compound, symmetry, case, functional, remark, result, experiment
W₂MoMnB₄, No. 25, -, r²SCAN + SOC, -, spin magnetisation 0.39 T, -
Ta₇Mo, No. 123, -, DFT (PBEsol), without LO-TO splitting, highest zone-center phonon 202 cm⁻¹, -
Bi2(SO4)3, C2/c, -, HSE06 hybrid DFT, -, calculated least direct gap 6.04 eV; calculated band gap with spin-orbit coupling 4.87 eV; calculated least direct gap with spin-orbit coupling 4.88 eV, -
YAu2In2, I4/mmm, -, DFT (PBEsol), -, lowest optical phonon at the zone centre (negative if imaginary) 40.12 cm⁻¹, -
NaNpW2O8, I-4, -, r2SCAN meta-GGA, -, electron effective mass 2.20 electron masses, -
WTiPt₂, No. 65, -, EAM (force field), -, bulk modulus 159 GPa, -
Ge₂SiAs₃, No. 12, "missing Ge atom, 4i site at (0.26, 0, 0.7), under the growth conditions most favorable for the defect", r²SCAN+rVV10 with HSE06 band edges, further charges may be stable, formation energy with Fermi level in mid gap 1.42 eV, -
KGeON, No. 29, -, r2SCAN meta-GGA, -, field gradient Vzz (N) -7.28 ×10²¹ V/m²; field gradient's asymmetry (N) 0.07; quadrupole coupling size (N) 3.60 MHz; highest NQR line (N) 2.76 MHz, -
LaAu₄Zn₉, No. 140, -, r2SCAN meta-GGA, -, volume 17 Å³ per atom, -
CaB₅O₈(OH)·H₂O, No. 14, "missing O atom, 4e site, x = 0.39, y = 0.67, z = 0.28, in the growth limit that most favours the defect", r²SCAN+rVV10 with HSE06 band edges, further charges may be stable, formation energy with Fermi level in mid gap 3.69 eV, -
La₂Au₂Ga, No. 127, -, PET-MAD-S 1.6 (machine-learned potential), -, volume 26 Å³ per atom, -
trirutile MgSb₂O₆, -, -, diffusion Monte Carlo on cohesion (with LDA's fixed nodes), -, cohesive energy by diffusion Monte Carlo 4.71 eV per atom, -
inverse Heusler Mn₂RhGa(1 0 0), No. 216, MnRh termination above MnGa, r2SCAN meta-GGA, -, work function 4.2 eV, -
Si2GeSn, Cm, -1.5% uniaxial strain along [010], r2SCAN meta-GGA, without LO-TO splitting, highest zone-center phonon 440 cm⁻¹, -
Ba₂HfOS₃, No. 71, -, optB88-vdW, -, formation energy -2.7 eV per atom, -
trigonal GaPO₄(10-12)/tetragonal Sr₄As₂O(001), -, -, r²SCAN+rVV10 with HSE06 band edges, -, valence offset (film less substrate) -4.21 eV; conduction offset (film less substrate) 0.758 eV, -
AgMg₂AlS₄, No. 121, -, r2SCAN meta-GGA, -, elastic constant (C11) 83.3 GPa; elastic constant (C12) 56.1 GPa; elastic constant (C13) 56.1 GPa; elastic constant (C33) 76.2 GPa; elastic constant (C44) 30.1 GPa; elastic constant (C66) 31.5 GPa, -
MgSnSeO₆, No. 149, -, SevenNet-l3i5 (machine-learned potential), -, shear modulus (Hill average) 49.66 GPa; Young's modulus (Hill average) 129.6 GPa; elastic constant C11 241.7 GPa; elastic constant C12 119.1 GPa; elastic constant C13 49.26 GPa; elastic constant C33 142.4 GPa, -
C₁₂H₈BrFO, No. 9, -, r²SCAN+rVV10, -, volume 11 Å³ per atom, "volume = 11.24 Å³/atom (150 K, diffraction)"
LaCuOS, P4/nmm, -, r2SCAN meta-GGA, -, bulk over shear modulus 2.10; longitudinal sound speed 4.90 km/s; transverse sound speed 2.65 km/s; mean sound speed 2.95 km/s; Debye temperature 343 K; minimum lattice thermal conductivity 0.86 W/(m K), -
AgMg₂AlTe₄, No. 121, "Al-site Be, optimal growth conditions for forming the defect", r²SCAN+rVV10 with HSE06 band edges, -, formation energy with Fermi level at valence band top (charge 0) 1.05 eV; formation energy with Fermi level at valence band top (charge -1) 1.52 eV, -
Au₈AlGe₂, No. 71, -, r2SCAN meta-GGA, -, resistivity times mean free path along worst axis 22.5 ×10⁻¹⁶ Ω m², -
WNiPt₂, No. 47, -, r2SCAN meta-GGA, -, calculated band gap with spin-orbit coupling 0.00 eV, -
TiNb₂C₂, No. 71, -, DFT (PBEsol), -, lowest optical phonon at the zone centre (negative if imaginary) 209.3 cm⁻¹, -